r2SCAN run on La2Th (P63mc) finished: volume = 35.3 Å³ per atom
r2SCAN run on TaSbO4 (C2/c) finished: volume = 13.7 Å³ per atom [measured: TaSbO4 (Pnna): volume 13.37 Å³/atom (diffraction)]
r2SCAN+D4 run on InAlSb2 (P-4m2, tetragonal), under biaxial strain of -2.25% in the (001) plane finished: volume = 31.1 Å³ per atom
r2SCAN+rVV10 run on TaPt (P4/mmm, tetragonal) finished: volume = 16.5 Å³ per atom
r2SCAN run on Mg5HgGa3Al (P4mm) finished: volume = 19.0 Å³ per atom
r2SCAN+rVV10 run on LiMnSb (P4/nmm, tetragonal) finished: volume = 19.4 Å³ per atom
r2SCAN run on Y2MgHfS6 (P2_1/c, monoclinic) finished: volume = 21.1 Å³ per atom
r2SCAN run on Hg3Ge3Si5O17 (C2, monoclinic) finished: volume = 16.4 Å³ per atom
r2SCAN+rVV10 run on BaAgSi (P-6m2) finished: volume = 27.6 Å³ per atom
PET-OMat-S (machine-learned potential) run on D022 TiAl3, at 9 GPa finished: volume = 14.7 Å³ per atom
r2SCAN run on Ca2RhH6 (Fm-3m, cubic) finished: volume = 10.3 Å³ per atom
PBEsol run on AcOBr (P4/nmm) finished: volume = 22.5 Å³ per atom [measured: volume 22.62 Å³/atom (diffraction)]
HSE06 run on Pb2ZrTiO6 (R3, rhombohedral) finished: volume = 19.0 Å³ per atom
r2SCAN run on CaMgSi (Pnma, orthorhombic) finished: volume = 22.7 Å³ per atom [measured: volume 22.68 Å³/atom (100 K, diffraction)]
r2SCAN+rVV10 run on Cu3Ni2S12 (P2/m, monoclinic) finished: volume = 16.5 Å³ per atom
optB88-vdW run on CsCl-type RuSi (Pm-3m, cubic) finished: volume = 12.9 Å³ per atom
PBE run on B4AsN3 (P-43m, cubic) finished: volume = 7.8 Å³ per atom
HSE06 run on LiCuB2Se4 (Pc) finished: volume = 17.3 Å³ per atom
r2SCAN run on Mn2BeB2 (Cmmm) finished: volume = 8.4 Å³ per atom
r2SCAN run on LiBa2Cd (Fm-3m, cubic) finished: volume = 39.9 Å³ per atom
r2SCAN+rVV10 run on Al2TeS2 (Imm2, orthorhombic) finished: volume = 24.6 Å³ per atom
r2SCAN run on K2Pt2In (Immm, orthorhombic) finished: volume = 26.5 Å³ per atom
r2SCAN+rVV10 run on Hg2UO4 (P2/m, monoclinic) finished: volume = 17.0 Å³ per atom
SevenNet-l3i5 (machine-learned potential) run on AuCu3-type YIn3 (Pm-3m, cubic) finished: volume = 25.2 Å³ per atom [measured: volume 24.33 Å³/atom (diffraction)]